First-principles data

crystal, symmetry, theory, estimated Stokes shift for trivalent cerium [eV], estimated FWHM of each of the two Ce³⁺ emission bands at room temperature [meV]
AlCaSr2O4F, Ima2, an estimate of Ce³⁺'s light (r²SCAN+U ΔSCF and a learned potential's force constants), 0.15, 153
BaO3, Aea2, an estimate of Ce³⁺'s light (PBEsol ΔSCF and a learned potential's force constants), 1.27, 486
Ba3SrSb2O9, P-1, an estimate of Ce³⁺'s light (r²SCAN+U ΔSCF and a learned potential's force constants), 0.33, 261
KLaS2, R-3m, an estimate of Ce³⁺'s light (PBEsol ΔSCF and a learned potential's force constants), 0.27, 205